Calculated properties

chalcopyrite CdSiAs2 (space group I-42d), on the r2SCAN structure by HSE06 → theoretical band gap 1.42 eV; vs measured: band gap = 1.6 eV
EuInBr3 (space group Cmcm, orthorhombic) by HSE06 → theoretical band gap 2.53 eV
ordered Cd0.2Mg0.8S0.8Se0.2 (space group I-4m2, tetragonal), biaxially strained by -4.5% in the (110) plane, cell otherwise fixed by HSE06 → theoretical band gap 3.93 eV
Y2NiF8 (space group C2/m, monoclinic) by HSE06 → theoretical band gap 6.34 eV
C4H4O2 (space group P21, monoclinic) by HSE06 → theoretical band gap 4.94 eV
Cu3Rh3Se8 (space group R-3m, rhombohedral) by HSE06 → theoretical band gap 0.00 eV
KLiSe (space group P4/nmm), at 4.5 GPa by GW (G0W0 from PBEsol) → theoretical band gap 4.79 eV
LiGeBO4 (space group I-4) by r2SCAN → theoretical band gap 5.51 eV